Calculated properties

When tetragonal Ba<sub>2</sub>Zn<sub>3</sub>InGe<sub>4</sub> (barium zinc indium germanide) (P-4m2) is calculated with r2SCAN, the absorption cross section per particle volume (C<sub>abs</sub>/V) for a small sphere immersed in water, 400 to 700 nm is 11 μm²/μm³ and the absorption cross section per particle volume (C<sub>abs</sub>/V) for a small sphere immersed in water, 700 to 1350 nm is 5.8 μm²/μm³.
We ran r²SCAN+rVV10 on rhombohedral Sn<sub>4</sub>As<sub>3</sub> (tin arsenide) (R-3m) (remark: without LO-TO splitting) and found that its ω<sub>max</sub>(Γ) is 170 cm-1. Experimentally, Sn4As3 (R3m) has a highest zone-centre phonon of 178 cm⁻¹ (single crystal, polarized Raman).
We ran HSE06+SOC on trigonal molybdenum sulfide selenide (MoSeS) (P-3m1) and found that its a-axis electrical conductivity per relaxation time σ/τ of the undoped material at 600 K is 5.5e-05 ×10¹⁸ per Ω m s, its a-axis electrical conductivity per relaxation time σ/τ of the undoped material at 900 K is 0.0060 ×10¹⁸ per Ω m s, its intrinsic σ/τ along c at 600 K is 2.8e-05 ×10¹⁸ per Ω m s and its intrinsic σ/τ along c at 900 K is 0.0023 ×10¹⁸ per Ω m s.
We ran r2SCAN on Sc3RhIn3Ge2 (P-62m) and found that its magnitude of C<sub>Q</sub>(Ge) is 33.9 MHz and its highest Ge NQR frequency is 5.64 MHz.